Computed values

EuIrGe₃ in I4mm | DFT-LDA | cell length a 4.347 Å | lattice constant c 9.924 Å [measured: a = 4.43, c = 10.041 Å (tetragonal BaNiSn3-type, powder XRD)]
SrAl2O4 in Pnma, at 10 GPa | r²SCAN | cell length a 9.066 Å | unit cell dimension b 2.867 Å | lattice constant c 10.42 Å | density 5.041 g/cc | mean distance to the closest neighbouring atom 1.973 Å | minimum first-shell distance around Sr 2.389 Å
TiV₃C₂P₂ in P3m1 | r²SCAN | cell length a 3.092 Å | lattice constant c 10.99 Å | density 5.234 g/cc | mean distance to the closest neighbouring atom 2.166 Å | shortest interatomic distance d_min 2.071 Å
C54 TiSi₂ | GGA-PBEsol | cell length a 4.759 Å | unit cell dimension b 8.179 Å | lattice constant c 8.502 Å [measured: a = 4.8, b = 8.268, c = 8.552 Å (diffraction, on the paper's own axes)]
B₄C in Cm | LAK | cell length a 8.784 Å | unit cell dimension b 5.616 Å | lattice constant c 5.071 Å | crystallographic angle β 118.90 °
ordered In₀.₇₅Al₀.₂₅P in R3m | r²SCAN | cell length a 4.098 Å | lattice constant c 40.23 Å | density 4.216 g/cc | mean distance to the closest neighbouring atom 2.480 Å
Mg₃BN₃ in P6₃/mmc, biaxial ε_∥ = -0.5%, (11-20) plane | HSE | cell length a 3.521 Å | lattice constant c 15.95 Å | density 2.428 g/cc | mean distance to the closest neighbouring atom 1.732 Å | minimum first-shell distance around Mg 2.027 Å | longest Mg–neighbour distance in the first coordination sphere 2.133 Å [measured: Mg3BN3 (hexagonal, Mg3BN3(I), low-pressure phase, P63/mmc): density = 2.39 g/cm³; unstrained Mg3BN3 (P63/mmc): a = 3.545, c = 16.035 Å (diffraction)]
CsCl-type TlBr in Pm-3m | vdW-DF-cx | cell length a 3.930 Å [measured: a = 3.97 Å (CsCl type, 298 K)]
WSSe in Pnnm | HSE06+D3 | cell length a 5.535 Å | unit cell dimension b 12.93 Å | lattice constant c 3.204 Å | density 8.541 g/cc | mean distance to the closest neighbouring atom 2.428 Å | average distance between W and its 6 nearest neighbours 2.452 Å
ZrNi6Si4 in P-6m2 | r²SCAN | cell length a 6.521 Å | lattice constant c 3.592 Å | density 6.975 g/cc | mean distance to the closest neighbouring atom 2.303 Å
SnTeS₄ in Pmn2₁, Bi_Te, sublattice concentration 1/4 | r2SCAN+D3(BJ) | cell length a 3.722 Å | unit cell dimension b 6.515 Å | lattice constant c 11.87 Å | average distance from the dopant site to its 6 nearest neighbors 2.735 Å | atomic volume change ΔΩ/Ω_0 0.353 %
Be2CdZn2S5 in R3m, at 16 GPa | r²SCAN | cell length a 3.503 Å | lattice constant c 44.85 Å | density 4.405 g/cc | mean distance to the closest neighbouring atom 2.115 Å | minimum first-shell distance around Be 1.989 Å | longest Be–neighbour distance in the first coordination sphere 2.103 Å